DFT results

[r²SCANh] PrNdW2N6 in Pc (remark: 4f levels left out): calculated minimum direct band gap = 1.85 eV, calculated band gap including spin-orbit coupling = 1.83 eV
[HSE06 hybrid DFT] K2NiSe2 in No. 71: calculated minimum direct band gap = 2.67 eV, calculated band gap including spin-orbit coupling = 1.98 eV
[HSE06 hybrid DFT] RaIn2Te4 in I422: calculated minimum direct band gap = 1.98 eV, calculated band gap including spin-orbit coupling = 1.33 eV, calculated smallest same-k valence-to-conduction gap with SOC = 1.93 eV
[HSE06 hybrid DFT] C8H22CeCl3O3 in No. 2: calculated minimum direct band gap = 4.68 eV
[HSE06 hybrid DFT] Sr2CoTeO6 in No. 2: calculated minimum direct band gap = 3.30 eV, calculated band gap including spin-orbit coupling = 3.23 eV
[HSE06 hybrid DFT] EuPdF6 in No. 148: calculated minimum direct band gap = 2.34 eV
[r²SCAN+U] CoSb2O6 in No. 150: calculated minimum direct band gap = 0.46 eV, calculated band gap including spin-orbit coupling = 0.38 eV; vs lab value: CoSb2O6 (P42/mnm): optical gap 1.82 eV (powder, UV-visible spectroscopy)
[HSE06 hybrid DFT] LiAl(SeO4)2 in C2/m: calculated minimum direct band gap = 5.32 eV, calculated band gap including spin-orbit coupling = 5.21 eV
[HSE06 hybrid DFT] C6H11Cl3O2 in P21: calculated minimum direct band gap = 7.16 eV, calculated band gap including spin-orbit coupling = 7.15 eV
[r2SCAN meta-GGA] ScInS3 in No. 36: calculated minimum direct band gap = 2.18 eV
[HSE06 hybrid DFT] C5H8N4OS in No. 14: calculated minimum direct band gap = 4.46 eV, calculated band gap including spin-orbit coupling = 4.46 eV
[HSE06 hybrid DFT] ZnAlSbTe in No. 29: calculated minimum direct band gap = 2.00 eV
[r²SCAN+U] Cu5Mn2O2(PO4)4 in No. 5: calculated minimum direct band gap = 0.56 eV
[HSE06 hybrid DFT] C4H3BrN2O in No. 14: calculated minimum direct band gap = 3.39 eV, calculated band gap including spin-orbit coupling = 3.39 eV
[HSE06 hybrid DFT] Ca2Ge3O8 in C2/m: calculated minimum direct band gap = 5.41 eV, ρ = 4.68 g cm⁻³, energy above the convex hull of competing phases = 16 meV/atom
[r²SCAN+U] Mg6VO8 in No. 225: calculated minimum direct band gap = 1.11 eV
[HSE06 hybrid DFT] α-Mn2GeO4: calculated minimum direct band gap = 2.89 eV
[r2SCAN meta-GGA] Na2HTeSO5F3 in No. 14: calculated minimum direct band gap = 4.53 eV, calculated band gap including spin-orbit coupling = 4.45 eV
[HSE06 hybrid DFT] Ba2Mn(HPO4)2(H2PO4)2 in P21/c: calculated minimum direct band gap = 5.90 eV
[HSE06 hybrid DFT] CaScH5 in No. 15: calculated minimum direct band gap = 3.13 eV, calculated band gap including spin-orbit coupling = 2.13 eV
[GW (G₀W₀@r²SCAN)] ilmenite-type NiMnO3: calculated minimum direct band gap = 2.48 eV, calculated band gap including spin-orbit coupling = 2.41 eV, magnitude of the valence-band-edge exchange splitting = 0.27 eV, abs(E_CBM↑ − E_CBM↓) = 0.11 eV, spectral weight of the quasiparticle peak at the VBM = 0.64, Z_CBM = 0.67; vs lab value: NiMnO3 (rhombohedral, R-3): band gap 2.2 eV (nanostructure, UV-visible absorption)
[HSE06 hybrid DFT] Rb2NaUCl8 in No. 10: calculated minimum direct band gap = 2.31 eV
[HSE06 hybrid DFT] Sc2WO6 in No. 136: calculated minimum direct band gap = 3.99 eV, ρ = 5.85 g cm⁻³, energy above the convex hull of competing phases = 26 meV/atom
[HSE06 hybrid DFT] RbLiZnCl4 in No. 11: calculated minimum direct band gap = 5.82 eV, calculated band gap including spin-orbit coupling = 5.81 eV
[HSE06 hybrid DFT] Cs2VCl4F2 in No. 12: calculated minimum direct band gap = 3.11 eV
[HSE06 hybrid DFT] ordered In0.5Al0.5Sb in No. 122: calculated minimum direct band gap = 1.34 eV
[HSE06 hybrid DFT] Ga4Sb2O9 in Pbam: calculated minimum direct band gap = 4.14 eV, calculated band gap including spin-orbit coupling = 4.08 eV, ρ = 5.74 g cm⁻³, energy above the convex hull of competing phases = 0 meV/atom
[HSE06 hybrid DFT] RbAu(SeO4)2 in P-1: calculated minimum direct band gap = 3.81 eV, calculated band gap including spin-orbit coupling = 3.71 eV, calculated smallest same-k valence-to-conduction gap with SOC = 3.88 eV
[HSE06 hybrid DFT] distorted perovskite SrHfS3: calculated minimum direct band gap = 2.32 eV, calculated band gap including spin-orbit coupling = 2.22 eV, calculated smallest same-k valence-to-conduction gap with SOC = 2.22 eV
[r2SCAN meta-GGA] Bi2Ti4O11 in No. 12: calculated minimum direct band gap = 2.93 eV, calculated band gap including spin-orbit coupling = 2.50 eV; vs lab value: Bi2Ti4O11 (monoclinic, C2/c): optical gap 3.24 eV (powder, UV-Vis diffuse reflectance)
[HSE06 hybrid DFT] beta-HfB2O5: calculated minimum direct band gap = 6.41 eV, calculated band gap including spin-orbit coupling = 6.27 eV
[HSE06 hybrid DFT] CsFePO4·6H2O in No. 1: calculated minimum direct band gap = 3.91 eV